Calculated properties

DFT-r2SCAN predicts that Ce2HfTaN5 (Cmc21) has a net magnetization of 0.00 μB per atom.

r2SCAN+rVV10 predicts that VMoSe2S2 (P-6m2) has a net magnetization of 0.17 μB per atom.

DFT-r2SCAN predicts that Heusler Rh2MnPb has a net magnetization of 1.26 μB per atom. Measurements on it find a net moment of 1.03 μB/atom.

DFT-r2SCAN predicts that BaSn2S5 (Pccn) has a net magnetization of 0.00 μB per atom.